Simulation summary

[hybrid DFT (HSE06)] Ca2US4 (space group Pbam): calculated bandgap = 2.43 eV
[HSE06+D3] C6H12N2Te4 (space group P-1): calculated bandgap = 1.39 eV
[DFT (r2SCAN)] Ba8RhAgAu2 (space group #10): calculated bandgap = 0.00 eV
[hybrid DFT (HSE06)] Ce5YP6 (space group #12): calculated bandgap = 0.00 eV
[hybrid DFT (HSE06)] C10H20MnO12 (space group #2): calculated bandgap = 4.25 eV
[hybrid DFT (HSE06)] Cd2Sn3O8 (space group C2/m): calculated bandgap = 2.91 eV
[r2SCAN+U] Li3FeV(PO4)2(OH)2 (space group P1): calculated bandgap = 1.28 eV
[hybrid DFT (HSE06)] LiCdAsS4 (space group #82): calculated bandgap = 3.22 eV
[hybrid DFT (HSE06)] Be4Si3BC3N (space group #186): calculated bandgap = 1.61 eV
[GW (G₀W₀@r2SCAN)] C3H4LiN7O (space group #2): calculated bandgap = 6.67 eV
[hybrid DFT (HSE06)] Ca3CoMnO6 (space group #15): calculated bandgap = 3.53 eV; vs experimental value: Ca3CoMnO6 (R-3c): band gap = 1.73 eV (film, UV-visible absorption)
[hybrid DFT (HSE06)] bcc columbium, -2% axial strain in the [001] direction: calculated bandgap = 0.00 eV; vs experimental value: unstrained Nb (Im-3m): band gap = 0 eV (a metal, no gap)
[sX-LDA] ordered In0.75Ga0.25As0.75Sb0.25 (space group #25): calculated bandgap = 0.00 eV
[SCAN+rVV10] VNi2Si (space group #11): calculated bandgap = 0.00 eV
[MS1] Au3Cu (space group #139): calculated bandgap = 0.00 eV; vs experimental value: Au3Cu (ordered L1_2, Pm-3m): band gap = 0 eV (metallic, no gap)
[hybrid DFT (HSE06)] LiCu3ZrSe4 (space group #215): calculated bandgap = 2.67 eV